First-principles data

Experiment gives GeS (Pnma) a density of 4.24 g/cm³ (orthorhombic) and a = 10.481, b = 3.646, c = 4.299 Å (diffraction, on the paper's own axes).
Q: What does r²SCAN+rVV10 give for orthorhombic germanium monosulfide (Pnma)?
A: The crystal density is 4.142 g/cm^3, the mean nearest-neighbour distance is 2.423 angstrom, the lattice parameter a is 10.56 angstrom, the lattice parameter b is 3.603 angstrom, the c-axis lattice parameter is 4.414 angstrom and the mean interatomic distance between germanium and its 3 nearest neighbouring atoms is 2.428 angstrom.

Q: What does r2SCAN give for NaLi₃Sr₂Se₄ (Cm)?
A: The crystal density is 3.627 g/cm^3, the mean nearest-neighbour distance is 2.745 angstrom, the lattice parameter a is 16.41 angstrom, the lattice parameter b is 4.409 angstrom, the c-axis lattice parameter is 7.652 angstrom and the conventional unit cell angle β is 117.8 degrees.

Q: What does r²SCAN+rVV10 give for amorphous Te₀.₆Si₀.₁₈Ga₀.₁₆As₀.₀₆ (remark: a learned potential made the glass)?
A: The mass per unit volume is 4.789 g/cm^3, the Young's modulus (Y) is 21.141 GPa, the mean coordination number is 2.893, the mean nearest-neighbour bond distance is 2.585 angstrom and the formation energy is -0.087 eV per atom.

Q: What does r2SCAN give for K₂Os₂O₉ (P2₁)?
A: The crystal density is 4.88 g/cm^3, the formation energy ΔE_cp relative to the most competing phases is 10 meV per atom and the atomization energy per atom is 4.63 eV per atom.

Q: What does r²SCAN+rVV10 give for amorphous GaAlOx (Ga:Al = 74:26) (remark: a learned potential made the glass)?
A: The mass per unit volume is 4.824 g/cm^3, the Young's modulus (Y) is 132.163 GPa, the average number of nearest neighbors per cation is 4.596, the mean nearest-neighbour bond distance is 1.873 angstrom and the formation energy is -2.318 eV per atom.

Q: What does r2SCAN give for CuAuGa₂S₄ (I4̄)?
A: The crystal density is 5.53 g/cm^3.

Q: What does r2SCAN give for WMn₂B₂ (Cmmm)?
A: The crystal density is 10.70 g/cm^3, the formation energy ΔE_cp relative to the most competing phases is 59 meV per atom, the atomization energy per atom is 5.71 eV per atom and the DOS at the Fermi level is 0.44 per eV per atom.

Q: What does r2SCAN give for amorphous Co₀.₇₆P₀.₁₇Zr₀.₀₇ (remark: a learned potential made the glass)?
A: The mass per unit volume is 8.047 g/cm^3 and the formation energy is -0.184 eV per atom.

Task: estimate the r²SCAN+rVV10 result for amorphous Al54Hf46 oxynitride with 5% N (remark: a learned potential made the glass).
Answer: volumetric mass density 6.54 g/cm^3

Q: What does r²SCAN+rVV10 give for amorphous GeO2 (remark: a learned potential made the glass)?
A: The density ρ is 3.62 g/cm^3.

Q: What does r2SCAN give for amorphous Co₀.₅₉B₀.₃Ta₀.₁₁ (remark: a learned potential made the glass)?
A: The mass per unit volume is 9.796 g/cm^3 and the formation energy is -0.089 eV per atom.

Q: What does r²SCAN+rVV10 give for amorphous Hf52Nb20La14Ti14 oxide (remark: a learned potential made the glass)?
A: The mass per unit volume is 7.274 g/cm^3, the Young's modulus (Y) is 123.616 GPa, the average number of nearest neighbors per cation is 6.357, the mean nearest-neighbour bond distance is 2.129 angstrom and the formation energy is -3.507 eV per atom.

Task: estimate the r²SCAN+rVV10 result for Ba₂ZnSnTe₅ (Cmc2₁).
Answer: crystal density 5.83 g/cm^3

Task: estimate the r²SCAN+rVV10 result for Ti₂S₃Te (P3m1).
Answer: crystal density 4.166 g/cm^3, mean nearest-neighbour distance 2.476 angstrom, lattice parameter a 3.490 angstrom, c-axis lattice parameter 12.08 angstrom and average distance from the Ti site to the atoms in its nearest-neighbour shell 2.420 angstrom

Task: estimate the r²SCAN+rVV10 result for CaSn₄Te₅ (R3̄m).
Answer: crystal density 5.98 g/cm^3, formation energy ΔE_cp relative to the most competing phases 27 meV per atom and atomization energy per atom 3.45 eV per atom

Task: estimate the r2SCAN result for Ni2Pt3 (Immm).
Answer: crystal density 17.11 g/cm^3, formation energy ΔE_cp relative to the most competing phases 25 meV per atom, atomization energy per atom 5.37 eV per atom and DOS at the Fermi level 0.87 per eV per atom